Calculated properties

W2Ru5Ag (Amm2) by DFT (r2SCAN) => mean atomic volume 14.3 Å3/atom
MgWSe4 (P2/c) by DFT (PBEsol) => mean atomic volume 23.1 Å3/atom
BaLaNiBiO6 (Cm) by DFT (PBEsol) => mean atomic volume 13.5 Å3/atom
Sr2GaAlS5 (Cmc21) by DFT (r2SCAN) => mean atomic volume 22.2 Å3/atom
SrY12Co6 (Im-3) by DFT (r2SCAN) => mean atomic volume 26.0 Å3/atom
Rb2ScInI4Br2 (P-1) by DFT (r2SCAN) => mean atomic volume 42.2 Å3/atom
BaTb2Ir6 (P-3m1) by DFT (r2SCAN) => mean atomic volume 18.7 Å3/atom
MoP (P-6m2), +2% biaxial strain in the (11-20) plane by DFT (PBEsol) => mean atomic volume 14.5 Å3/atom [experimental value: unstrained MoP (P-6m2): volume 14.35 Å³/atom (diffraction)]
Pd5Sn (C2) by DFT (r2SCAN) => mean atomic volume 15.6 Å3/atom
ordered Ta0.25Nb0.75Ni2Cu (Fmm2) by DFT (PBEsol) => mean atomic volume 12.2 Å3/atom
Fr2ZrS3 (Cmcm) by r2SCAN+rVV10 => mean atomic volume 34.4 Å3/atom
Sn2GaSbS5 (R3m) by rVV10 => mean atomic volume 24.6 Å3/atom
Y5SbTe4 (I4/m) by DFT (PBEsol) => mean atomic volume 28.2 Å3/atom
MoMnB2 (Amm2) by DFT (r2SCAN) => mean atomic volume 9.6 Å3/atom
Pt6AgAu (P4/mmm) by DFT (LDA) => mean atomic volume 15.1 Å3/atom
La4Ge2AsCl (I4/mmm) by r2SCAN+rVV10 => mean atomic volume 29.0 Å3/atom
NpSb (Fm-3m) by DFT (r2SCAN) => mean atomic volume 31.2 Å3/atom [experimental value: volume 30.58 Å³/atom (diffraction)]
V3NiS6 (R-3) by DFT (PBEsol) => mean atomic volume 14.7 Å3/atom
CsHf2I9 (P2/c) by r2SCAN+rVV10 => mean atomic volume 41.4 Å3/atom
RbBiS2 (R3m) by DFT (r2SCAN) => mean atomic volume 29.0 Å3/atom
BaTe3O8 (C2/c) by DFT (r2SCAN) => mean atomic volume 15.9 Å3/atom
HgRu2O6 (P-31m) by DFT (r2SCAN) => mean atomic volume 12.4 Å3/atom
MgInVCl6 (P312) by MACE-MPA-0 (machine-learned potential) (remark: doubtful: it relaxed to a cell whose proportions differ from the given one's by over 8%) => mean atomic volume 28.6 Å3/atom
CsK2InBr4 (P2/m) by r2SCAN+rVV10 => mean atomic volume 38.0 Å3/atom